DFT results

At the r²SCAN, averaged at 300 K level, Ga2AsSeBr [Pmn2_1, no. 31] shows a direction-averaged hole mass of 0.36 mₑ.
According to r2SCAN meta-GGA, Li4Au2InSn [I-42d, no. 122] has a density ρ of 8.00 g cm⁻³, an energy relative to competing phases of 0 meV/atom, an atomisation energy per atom of 2.89 eV atom⁻¹ and a total DOS at the Fermi energy of 0.27 per eV per atom.
At the r²SCAN+U level, CrVO4 [Cmm2, no. 35] shows a density ρ of 4.66 g cm⁻³.
At the r2SCAN meta-GGA level, tetragonal BaTiO3 [P4mm] shows a formation energy of -3.41 eV atom⁻¹. Experiment gives it a formation enthalpy of -1660 kJ/mol (298 K, Barin's thermochemical tables).
At the r2SCAN meta-GGA level, NbCo2B [P2_1/c, no. 14] shows a density ρ of 8.54 g cm⁻³, an energy relative to competing phases of 47 meV/atom, an atomisation energy per atom of 5.90 eV atom⁻¹ and a total DOS at the Fermi energy of 0.45 per eV per atom.
At the r²SCAN+U+rVV10 level, Pb3FeAs8O24 [P-31m, no. 162] (remark: the magnetic order is undecided) shows a magnetic moment of 0.11 Bohr magnetons per atom.
According to GGA-PBEsol, SrHBr [P4/nmm, no. 129] has a lattice constant a of 4.183 Å, a c lattice constant of 7.160 Å, a density ρ of 4.468 g cm⁻³, an avg. NN distance r_NN of 2.714 Å and an average nearest-neighbor distance around Br (CN = 9) of 3.224 Å. As measured, SrHBr (P4/nmm) has a = 4.226 Å (powder, Guinier X-ray diffraction) and a density of 4.22 g/cm³ (PbClF type, 298 K).
According to r²SCAN+rVV10, TaC2O4 [C2/m, no. 12] has a mean atomic volume of 14.7 Å³/atom.
According to GGA-PBEsol, Mg3Sn2S2 [R-3m, no. 166] (remark: without LO-TO splitting) has a highest Γ-point phonon frequency of 369 cm-1.
According to r2SCAN meta-GGA, Tl3AsSe3 [R3m, no. 160] (at 3 GPa) has a lattice constant a of 9.688 Å, a c lattice constant of 6.991 Å, a density ρ of 8.110 g cm⁻³, an avg. NN distance r_NN of 2.697 Å, a minimum first-shell distance around Tl of 3.110 Å and a dilatation ΔV/V of -10.20 %. As measured, Tl3AsSe3 (R3m) at ambient pressure has a = 9.8, c = 7.08 Å and a density of 7.83 g/cm³.
At the PET-OMAD-S (machine-learned potential) level, Zr3NbC4 [Pm-3m, no. 221] shows a bulk elastic modulus of 227 GPa.
According to PET-OMAD-S (machine-learned potential), GaAl2N2As [I-4m2, no. 119] has a Hill-averaged shear modulus G_H of 53.89 GPa, a Hill-averaged Young's modulus of 142.0 GPa, an elastic stiffness constant C11 of 174.4 GPa, an elastic stiffness constant C12 of 102.9 GPa, an elastic stiffness constant C13 of 105.8 GPa and an elastic stiffness constant C33 of 188.0 GPa.